Simulation summary

hybrid DFT (HSE06) predicts that the barium palladium phosphide Ba3Pd2P4 (space group C2/m) has a calculated band gap of 0.00 eV.

hybrid DFT (HSE06) gives the potassium sodium scandium oxide K2NaScO3 (space group Cmme) a calculated band gap of 4.25 eV.

BEEF-vdW predicts that intermetallic CaAuZn2 (space group Cmcm) has a calculated band gap of 0.00 eV.

DFT (r2SCAN) predicts that gamma-Cu2V2O7 has a calculated band gap of 1.27 eV. Experiment gives Cu2V2O7 (C2/c) an optical gap of 1.91 eV (at 0.11 GPa, at room temperature, by optical absorption, on a single crystal).

hybrid DFT (HSE06) predicts that the europium aluminum hydride Eu2AlH7 (space group C2/c) has a calculated band gap of 2.01 eV.

hybrid DFT (HSE06) predicts that the potassium copper telluride KCuTe (space group P6_3/mmc) has a calculated band gap of 1.74 eV.

DFT-PBEsol gives Li2BaAsP (space group I4mm) (remark: doubtful: the gap is so narrow that the bands may be crossed or inverted) a calculated band gap of 0.08 eV.

hybrid DFT (HSE06) gives the silver copper gallium sulfide AgCu2GaS4 (space group Pmn2_1) a calculated band gap of 0.00 eV.

r2SCAN+D3(BJ) gives CaThI4Br2 (space group C2) a calculated band gap of 3.31 eV.

evGW0 gives the thallium cadmium iodide Tl4CdI6 (space group P4/mnc) (using the r2SCAN-rVV10 relaxed structure) a calculated band gap of 3.43 eV. Experimentally, it has a band gap of 2.8 eV.

DFT (LDA) predicts that Sr3GeO5 (space group P-43m) (P = 5 GPa) has a calculated band gap of 2.40 eV.

hybrid DFT (HSE06) predicts that zincospiroffite (Zn2Te3O8) has a calculated band gap of 4.83 eV. Measurements on it find a band gap of 3.75 eV (single crystal, optical absorption).

hybrid DFT (HSE06) gives the gold cadmium aluminum telluride AuCd2AlTe4 (space group I-42m) a calculated band gap of 1.27 eV.

hybrid DFT (HSE06) predicts that In2Ge2O7 (space group Fd-3m) has a calculated band gap of 3.15 eV. In experiments on In2Ge2O7 (C2/m), the band gap is 4.43 eV.

HISS predicts that the thallium lead iodide TlPbI3 (space group R-3) has a calculated band gap of 3.21 eV. Experimentally, TlPbI3 (Cmcm) has a band gap of 2.23 eV (powder, 295 K, diffuse reflectance).

DFT (r2SCAN) gives the (11-20) surface plane of Ag6TeO6 (space group R-3) (10.3 Å thin film) a calculated band gap of 0.53 eV.